formula & space group & theory & V/N [Å³ per atom] & experiment \\
\hline
Cm5Ru2O12 & C2/m & r2SCAN & 14.1 & - \\
NaNCO & R3m & r2SCAN & 13.8 & volume 13.93 Å³/atom (diffraction) \\
ScZr3Fe8 & R3m & r2SCAN & 14.8 & - \\
MoWS6 & C2/m & r2SCAN & 19.3 & - \\
LaCu2Sn & P63/mmc & r2SCAN & 20.8 & - \\
CaCuBi2 & P4/nmm & r2SCAN+rVV10 & 25.3 & - \\
YbAl3 & P63/mmc & r2SCAN & 19.3 & - \\
NaLi2Ba3SbBi2 & Imm2 & PBEsol & 33.1 & - \\